We ran r2SCAN+U on CuGaRhO4 (Imma) and found that its mean atomic spin moment of copper including its induced spin density is 1 μB.
When the (100) face of caesium (Cs) (Fm-3m) (terminated by Cs over Cs) is calculated with DFT-r2SCAN, the direction-averaged surface stress (tensile positive) is 0.1 N/m.
We ran r2SCAN+rVV10 on VS3 (P21/m) and found that its magnetic moment is 0.03 μB/atom.
When a F atom occupying a Se lattice site (F_Se) in Ba2InSbSe5 (Cmc21) (Wyckoff position 4a at (0, 0.28, 0.03), chemical potentials most favourable to the defect) is calculated with r2SCAN+rVV10 with HSE06 band edges (remark: By its imaginary polar vibration the perfect crystal would distort at 0 K, and these numbers are for the undistorted form), the energy of formation for net charge +1 with the electron chemical potential at the VBM is 0.09 eV, the energy of formation for net charge 0 with the electron chemical potential at the VBM is 1.33 eV and the energy of formation for net charge -1 with the electron chemical potential at the VBM is 2.59 eV.
When Ba2AgAu3 (Fmmm) is calculated with DFT-r2SCAN, the elastic tensor component C11 is 49.7 GPa, the elastic tensor component C12 is 30.5 GPa, the elastic tensor component C13 is 30.5 GPa, the elastic tensor component C22 is 88.7 GPa, the elastic tensor component C23 is 58.0 GPa and the elastic tensor component C33 is 89.0 GPa.
We ran DFT-r2SCAN on Ra2Eu(BO3)2 (C2/m) and found that its radium 6d density of states at the Fermi energy per eV per radium atom is 0.002, its europium 5d density of states at the Fermi energy per eV per europium atom is 0.001, its europium 4f density of states at the Fermi energy per eV per europium atom is 0.47, its boron 2p density of states at the Fermi energy per eV per boron atom is 0.001 and its oxygen 2p density of states at the Fermi energy per eV per oxygen atom is 0.001.
When half-Heusler HfIrAs (F-43m) is calculated with DFT-r2SCAN, the ΔHf is -1.04 eV/atom.
When SbO(PO4) (C2/c) is calculated with DFT-HSE06, the cell volume per atom is 12.5 Å^3/atom. As measured, it has a volume of 12.35 Å³/atom (diffraction).
When Sc3AsTe3 (P21/m) is calculated with r2SCAN+rVV10, the F_vib(50 K) is 27 meV atom⁻¹, the F_vib(100 K) is 22 meV atom⁻¹, the F_vib(200 K) is 1 meV atom⁻¹, the F_vib(298 K) is -32 meV atom⁻¹, the F_vib(600 K) is -176 meV atom⁻¹ and the F_vib(1000 K) is -427 meV atom⁻¹.
When Pb2In3PaSe6 (C2/m) is calculated with r2SCAN+rVV10, the mean net atomic charge of Pb from Bader analysis is 0.94 e, the mean net atomic charge of In from Bader analysis is 0.64 e, the mean net atomic charge of Pa from Bader analysis is 2.09 e and the mean net atomic charge of Se from Bader analysis is -0.98 e.
We ran r2SCAN+rVV10 on orthorhombic BaPdS2(110) with an orthorhombic FeSe2(001) overlayer and found that its ideal work of separation (W_sep) is 0.60 J m-2, its d_min (film–substrate) is 2.21 Å and its interface dipole potential is 1.78 eV.
We ran DFT-r2SCAN on Ba2HfTiS6 (Fm-3m) and found that its electron effective mass is 0.29 m_0.
When SnC (Fm-3m) is calculated with r2SCAN+rVV10, the bulk modulus B0 is 154 GPa.
We ran DFT-r2SCAN on HoCr2Si2 (I4/mmm) and found that its spectral reflectance R(λ) at 450 nm is 40 %, its spectral reflectance R(λ) at 550 nm is 50 %, its spectral reflectance R(λ) at 633 nm is 55 % and its spectral reflectance R(λ) at 650 nm is 53 %.
When Sc2CrInC (P4/mmm) is calculated with DFT-r2SCAN, the elastic tensor component C11 is 243 GPa, the elastic tensor component C12 is 30.2 GPa, the elastic tensor component C13 is 52.9 GPa, the elastic tensor component C33 is 203 GPa, the elastic tensor component C44 is 85.8 GPa and the elastic tensor component C66 is 65.6 GPa.
We ran r2SCAN+rVV10 shifted to the HSE06 gap on K3Ag2CeCl9 (P-3m1) and found that its zero-frequency electronic refractive index is 2.22, its high-frequency dielectric constant is 4.91, its index of refraction n for 589 nm light is 1.20, its Δn (long-wavelength limit) is 0.139, its birefringence value (Δn) at λ = 589 nm is 0.125 and its energy at which direct absorption first reaches 1 per micrometre is 1.41 eV.
When Pnma TiSi(210) on Fm-3m SnTe(100) is calculated with r2SCAN+rVV10 (remark: this method failed a lab check: work of separation), the ideal work of separation (W_sep) is 0.96 J m-2.
We ran DFT-r2SCAN on Mg3Zn2S5 (R-3m) and found that its lowest zone-center optical phonon frequency (negative if imaginary) is 64.49 1/cm.
We ran r2SCAN+U on Li2NiO3 (C2/m) (temp. 300 K) and found that its 50% quantile of the κL-weighted phonon frequency distribution is 134 1/cm and its 90% quantile of the κL-weighted phonon frequency distribution is 323 1/cm.
We ran r2SCAN with HSE06 band edges on an In atom occupying a Cd lattice site (In_Cd) in Cd4Al6MoO16 (I-43m) (at the chemical potential limit most favorable to the defect) and found that its energy of formation for net charge +1 with the electron chemical potential at the VBM is -2.46 eV, its energy of formation for net charge 0 with the electron chemical potential at the VBM is 1.47 eV and its energy of formation for net charge -1 with the electron chemical potential at the VBM is 5.85 eV.
When Ca4PNBr2 (P2/m) is calculated with DFT-r2SCAN, the splitting of the top two valence bands is 0.40 eV.
When BaLa2Ag (P4mm) is calculated with DFT-r2SCAN, the NN La–Ag separation is 3.22 Å, the NN Ba–Ag separation is 3.58 Å and the distance between nearest lanthanum atoms is 3.71 Å.
We ran HSE06 + SOC on electrons as charge carriers in La3AuSnS7 (P63) and found that its Seebeck coefficient at 300 K and a carrier concentration of 1e+18 cm⁻³ is -536 uV/K, its Seebeck coefficient at 300 K and a carrier concentration of 1e+19 cm⁻³ is -339 uV/K, its Seebeck coefficient at 300 K and a carrier concentration of 1e+20 cm⁻³ is -160 uV/K and its Seebeck coefficient at 300 K and a carrier concentration of 1e+21 cm⁻³ is -51 uV/K.
We ran r2SCAN+U on CoFe2PaO6 (Pc) and found that its cell volume per atom is 11.2 Å^3/atom.